Simulation summary

Formula	Space group	System	Theory	Result	observed
(C3N3Cl3)(Cl2)2	Cm	-	PBE+D3	E_f -0.1 eV per atom	-
hexagonal Na3Tl5Sb	P63/mcm	-	r2SCAN	E_f -0.1 eV per atom	-
orthorhombic Zr3Mo2Al3B	Cmcm	-	r2SCAN	density 6.21 g/cm^3; energy relative to competing phases 196 meV per atom; cohesive energy 5.38 eV per atom; density of states at the Fermi level 0.45 per eV per atom	-
Cu2ZrF10	P-6m2	-	r2SCAN	net magnetization 0.0 μB per atom	-
delafossite CuFeO2	R-3m	-	PBE	net magnetization 0.0 μB per atom	saturation moment per atom = 1.25 μB (delafossite, rhombohedral, powder, in a saturating field, 8 K, pulsed-field magnetization)
PaAu2Al	Fm-3m	(110) surface	RPBE	RPBE-calculated hydrogen adsorption energy ΔE_H* -0.40 eV	-
monoclinic K2Cu11S7	C2	-	r2SCAN	density 4.83 g/cm^3; cohesive energy 3.66 eV per atom; density of states at the Fermi level 0.237 per eV per atom	-
rock-salt KI	-	-	PBEsol	Hill-averaged Poisson ratio 0.285; v_L (polycrystal) 2.522 km s⁻¹; polycrystalline transverse sound velocity 1.382 km s⁻¹; Debye temperature from elastic constants 130.8 K	Poisson's ratio = 0.282 (298 K, adiabatic, Hill average of single-crystal elastic constants, ultrasonic), longitudinal speed of sound = 2.623 km/s, transverse speed of sound = 1.387 km/s (rock salt, single crystal, 298 K, Hill average of single-crystal constants, ultrasonic pulse), Debye temperature = 132 K (limit as T approaches 0 K)
tetragonal Cs2VOF5	I4mm	gap: HSE06, wavelength: 228, thickness: 500	r2SCAN	computed Kane parameter E_p for the transition across the lowest direct bandgap 0.00 eV	-
β-Si3N4	-	biaxial ε_∥ = -1.6%, (10-10) plane	PBEsol	ε_s 8	unstrained Si3N4 (β, P63/m): static permittivity = 7.9 (ceramic, 298 K)
tetragonal HfFeRu4Ge2	I41/amd	double counting: fixed, kelvin: 600	PBEsol+DMFT at 600 K with a fixed double counting, paramagnetic	band gap of the paramagnetic state from DMFT 0.0 eV; max. long-lived local moment m_z (DMFT, PM phase) 2.8 μB; largest instantaneous local magnetic moment along one axis from DMFT 2.93 μB	-
orthorhombic K2PdAs2	Cmcm	-	r2SCAN	volume per atom 29 Å³ per atom	-